Cs3Pb2Br3Cl4 in Immm
functional: r2SCAN+rVV10
volume: 39.5 Å³/atom

Mo₃TaS₇Se in P3m1, #156
functional: r2SCAN+D3(BJ)
volume: 18.6 Å³/atom

Ga₂BaB₂O₇ in Cmcm, #63
functional: DFT-HSE06
volume: 12.5 Å³/atom
observed: volume = 12.36 Å³/atom (diffraction)

CuMgP in P4/nmm, #129
functional: DFT-PBEsol
volume: 14.8 Å³/atom

ZnRhV in P4/nmm, #129, (001) biaxial strain, ε = -2%
functional: DFT-PBEsol
volume: 13.0 Å³/atom

AlLiSiGeO₆ in P2, #3, (010) biaxial strain, ε = -0.5%
functional: DFT-HSE06
volume: 13.8 Å³/atom

Zn₃Cd₁₂GeSe₁₆ in I4̄3m, #217
functional: r2SCAN+rVV10
volume: 27.3 Å³/atom

BaSrZnWO₆ in Fm3̄m, #225, random alloy
functional: DFT-r2SCAN
remark: The cell didn't keep the structure that is given, since the atoms of one kind of site moved 0.11 Å together, so its values are those of a distorted form
volume: 13.0 Å³/atom

Mo₁₃Nb₂Ta in P4/mmm, #123
functional: DFT-r2SCAN
volume: 16.0 Å³/atom

Np₃TlCs₄O₁₂ in Im3̄m, #229
functional: DFT-r2SCAN
volume: 18.1 Å³/atom

Mo₆VNb₅ in Immm, #71
functional: DFT-r2SCAN
volume: 16.3 Å³/atom

TiCaO₃ in Cmcm, #63
functional: DFT-r2SCAN
volume: 11.2 Å³/atom
observed: TiCaO3 (Pnma): volume = 11.18 Å³/atom (diffraction)

Y₈C₃O in R3̄m, #166
functional: r2SCAN+rVV10
volume: 22.0 Å³/atom

Ir₃CeSi₂ in P6/mmm, #191
functional: DFT-r2SCAN
volume: 16.6 Å³/atom
observed: Ir3CeSi2 (Imma): volume = 16.33 Å³/atom (diffraction)

AcLi₂PO in Cmcm, #63
functional: DFT-r2SCAN
volume: 16.1 Å³/atom

ordered Hf₀.₅Ti₀.₅Ir₂Zn in P4/mmm, #123
functional: DFT-r2SCAN
volume: 14.7 Å³/atom

Sn₂CGe in P6₃mc, #186
functional: HSEsol
volume: 21.3 Å³/atom

AgPdBa₃ in Cmcm, #63
functional: DFT-r2SCAN
volume: 40.6 Å³/atom

BiGaIr₂Nb₂ in I4̄2d, #122
functional: DFT-r2SCAN
volume: 19.6 Å³/atom

MoFe₂O₄ in C2/m, #12
functional: r2SCAN+U
volume: 11.4 Å³/atom

In₃Ca in P6₃/mmc, #194
functional: DFT-r2SCAN
volume: 25.9 Å³/atom

Hg2Sn3Se8 in C2/m
functional: r2SCAN+rVV10
volume: 26.4 Å³/atom

Ga₂Cu₂SO₃ in Cm, #8
functional: SevenNet-0 (machine-learned potential)
volume: 12.4 Å³/atom

3R-InAgO₂, uniaxial [11̄00] strain of -1.2%
functional: HSEsol
volume: 14.3 Å³/atom
observed: unstrained InAgO2 (R-3m): volume = 14.63 Å³/atom (diffraction)